Simulation summary

Q: What does r²SCAN+U give for rhombohedral MoWO6 (space group R3)?
A: The average volume per atom is 13 A^3/atom.

Task: estimate the r²SCAN result for Chevrel-phase Mo6TbS8.
Answer: average interband ε₂ between 800 and 2500 nm 3.0

Task: estimate the r²SCAN result for cubic MgCa (space group Pm-3m).
Answer: nearest-neighbour bond length d(Ca–Mg) 3.44 Å

Q: What does r²SCAN+rVV10 shifted to the HSE06 gap give for tetragonal GdLaO2Br2 (space group P4mm)?
A: The no(589 nm) is 2.10 and the refractive index at 589 nm for light polarized along c is 2.04.

Task: estimate the PBEsol+DMFT at 600 K with a fixed double counting, paramagnetic result for monoclinic GaRh3Co2Fe6 (space group P2/m) (double counting: fixed, bands: pbesol, kelvin: 600).
Answer: paramagnetic DMFT band gap 0.0 eV, largest long-time local moment (z component, paramagnetic DMFT) 2.66 μB and largest DMFT instantaneous local moment m_inst along the spin quantisation axis 2.86 μB

Task: estimate the isotropic Eliashberg theory in r²SCAN result for monoclinic In3Se2S2 (space group C2/m).
Answer: Tc (isotropic Migdal–Eliashberg) 2.8 K

Q: What does HSE06 give for a Pb atom occupying a Bi lattice site (Pb_Bi) in monoclinic Bi2CaO4 (space group C2/m) (remark: further charges may be stable)?
A: The E(+/−) - E_VBM is 0.97 eV and the E_CBM - E(+/−) is 1.94 eV.

Q: What does r²SCAN+rVV10 give for monoclinic C14H20Cl2N2Na2O7S2 (space group C2)?
A: The bulk modulus B is 17 GPa.

Q: What does r²SCAN give for tetragonal Ir4RuNb5 (space group P4/mmm)?
A: The average volume per atom is 16 A^3/atom.

Q: What does SCAN+rVV10 give for BN (space group P-6m2) (+1% uniaxial strain along [0001])?
A: The average volume per atom is 9 A^3/atom.
Experiment gives unstrained BN (F-43m) a volume of 5.91 Å³/atom (diffraction).

Task: estimate the r²SCAN result for monoclinic Ag2PtMg8 (space group C2/m).
Answer: Fermi-level density of states 0.33 per eV per atom

Task: estimate the r²SCAN+U+rVV10 result for monoclinic ThFeBr6 (space group C2/c).
Answer: distance to the convex hull 51 meV atom⁻¹, density 4.90 g/cc and ΔHf (incl. SOC) -1.497 eV/atom

Q: What does r²SCAN+SOC give for holes in cubic AlCoMnTa (space group F-43m) (remark: The undoped crystal's own electrons and holes change the coefficient by 10 μV/K or more up to 10¹⁹ per cm³ at 600 K and up to 10²⁰ at 900 K, and the second set's often at heavier doping and lower temperature too. Those values hang on the gap, and on giving electrons and holes the same relaxation time. HSE06 gives these bands a gap of 1.33 eV)?
A: The (S²σ/τ)_max at T = 300 K is 17 ×10¹⁰ W/(m K² s), the (S²σ/τ)_max at T = 600 K is 51 ×10¹⁰ W/(m K² s) and the (S²σ/τ)_max at T = 900 K is 80 ×10¹⁰ W/(m K² s).

Task: estimate the optB88-vdW result for cubic Cu2LaMg (space group Fm-3m) (+3.6% (111) biaxial strain) (remark: doubtful: the result may have an error that comes from the set-up or the analysis).
Answer: lowest optical phonon frequency at Γ (imaginary shown as negative) 65.08 cm⁻¹

Task: estimate the r²SCAN+rVV10 result for C8H12N6NiO2S2 (space group P21/c).
Answer: electron DOS effective mass 20 mₑ, NC (300 K) 2.2e+21 cm^-3, ΔE to next CB (same spin) 0.13 eV, hole effective mass 3.5 mₑ, effective hole mass in the layer plane 3.0 mₑ and hole DOS effective mass 4.6 mₑ

Q: What does r²SCAN+rVV10 give for amorphous 47.3ZnO-22.9Al2O3-19.8In2O3-9.9Ga2O3 (mol%) (remark: a learned potential made the glass)?
A: The Cahill minimum lattice thermal conductivity at 300 K is 1.0 W/m-K, the high-temperature limit of the Cahill-Pohl minimum thermal conductivity is 1.2 W/m-K, the longitudinal sound velocity is 5.63 km s⁻¹ and the transverse sound velocity is 2.88 km s⁻¹.

Q: What does r²SCAN give for TbPdAl (space group Pnma)?
A: The hyperbolic spectral bandwidth Δ(ħω) is 0.00 eV and the average interband ε₂ between 800 and 2500 nm is 37.

Task: estimate the rMS-RPBEl result for hexagonal Zn4SrBa (space group P6/mmm).
Answer: density of electronic states g(E) within roughly 0.2 eV on either side of the Fermi level 0.783 states/eV per atom

Q: What does r²SCAN+SOC give for tetragonal Cd2La2AsPO2 (space group P4mm)?
A: The SOC-induced valence-band spin splitting is 0.00 meV and the SOC-induced conduction-band spin splitting is 0.00 meV.

Q: What does r²SCAN give for Li2Tm3Ge3 (space group Cmcm)?
A: The C44 is 58.0 GPa, the C55 is 57.6 GPa and the C66 is 67.2 GPa.

Task: estimate the r²SCAN result for tetragonal GaZn2CuS4 (space group I-42m).
Answer: calculated direct gap Eg^dir 1.75 eV

Q: What does r²SCAN give for Ta3VMo8 (space group Immm)?
A: The per-atom electron population of the occupied Ta(5d) states is 3.9, the band center ε_5d − EF of occupied Ta states is -2.44 eV, the per-atom electron population of the occupied V(3d) states is 3.8, the band center ε_3d − EF of occupied V states is -1.71 eV, the per-atom electron population of the occupied Mo(4d) states is 5.2 and the band center ε_4d − EF of occupied Mo states is -2.46 eV.

Task: estimate the derived from AMSET without the carriers' screening of phonons (r²SCAN's bands fitted to HSE06's, with spin-orbit coupling), and from the phonons' Boltzmann equation (r²SCAN+rVV10) result for tetragonal Be4CdTe5 (space group I-4m2).
Answer: maximum n-type thermoelectric figure of merit at 900 K (κL scaled from 300 K) 0.496

Task: estimate the CAM-B3LYP result for orthorhombic NiCaF5 (space group Immm).
Answer: max. atomic spin moment ms 0.827 μB